## ScLiK2Cl6 (No. 87)
MACE-MPA-0+D3(BJ) (machine-learned potential) results
B0: 28 GPa

## MgBiKBr6 (No. 149)
r²SCAN+rVV10 results
B0: 18 GPa

## C8H5N4NaO4 (P-1)
r²SCAN+rVV10 results
B0: 18 GPa

## K2CN2 (No. 12)
r²SCAN results
B0: 34 GPa

## Au3Pt5 (No. 65)
r²SCAN results
B0: 221 GPa

## Ag3PdSr4 (No. 25)
r²SCAN results
B0: 33 GPa

## Ga4AgPdY2 (No. 38)
r²SCAN results
B0: 97 GPa

## A15 Nb3Sn (Pm-3n)
GGA-PBEsol results
B0: 178 GPa
measured: bulk modulus = 165 GPa (A15, 35 K, adiabatic)

## ordered LaMg0.8Zn0.2 (No. 123)
r²SCAN results
B0: 36 GPa

## Hf15CaO31 (No. 1)
r²SCAN results
B0: 203 GPa

## Fe3H9S2O15 (No. 1)
r²SCAN+U+rVV10 results
B0: 61 GPa

## PbTi3O7 (C2)
r²SCAN results
B0: 153 GPa

## AuYSe2 (No. 12)
HSE results
B0: 50 GPa

## cubic CdS (No. 216)
PET-MAD-S 1.6 (machine-learned potential) results
B0: 60 GPa
measured: CdS (P63mc): bulk modulus = 62 GPa

## Rh4ZrMg3 (No. 123)
r²SCAN results
B0: 142 GPa

## AlTaZr (No. 194)
PET-OMAD-S (machine-learned potential) results
B0: 129 GPa

## Al4Zn3AgBa2 (No. 115)
r²SCAN results
B0: 53 GPa

## triclinic N2H8Mo4O13
r²SCAN+rVV10 results
B0: 35 GPa

## Ca4GdO10B3 (No. 8)
GGA-PBEsol results
B0: 105 GPa

## Ga4InCu3La2 (No. 115)
r²SCAN results
B0: 88 GPa

## MoTa4Ti (No. 12)
r²SCAN results
B0: 194 GPa

## ordered Hg0.5Cd0.5S (No. 31)
r²SCAN+rVV10 results
B0: 62 GPa

## Be3Mn4Si3O12S (P-43n)
AM05 results
B0: 114 GPa
measured: bulk modulus = 111 GPa (helvite, single crystal, single-crystal compression)

## In3Y4Mg (No. 139)
PET-MAD-S 1.6 (machine-learned potential) results
B0: 53 GPa

## W2NbC2 (No. 166)
GGA-PBEsol results
B0: 331 GPa

## ZnBi2B2O7 (No. 32)
rVV10 results
B0: 102 GPa

## YCd2 (No. 227)
GGA-PBEsol results
B0: 69 GPa

## PdMgLa2O6 (No. 14)
r²SCAN results
B0: 153 GPa

## InNb2C (No. 160)
r²SCAN results
B0: 169 GPa

## GaCd2AgSe4 (No. 121)
r²SCAN+rVV10 results
B0: 57 GPa

## InVO4 (Cmcm)
vdW-DF-cx results
B0: 80 GPa
measured: bulk modulus = 69 GPa (CrVO4-type)

## Bi3PrSe6 (No. 11)
r²SCAN+rVV10 results
B0: 41 GPa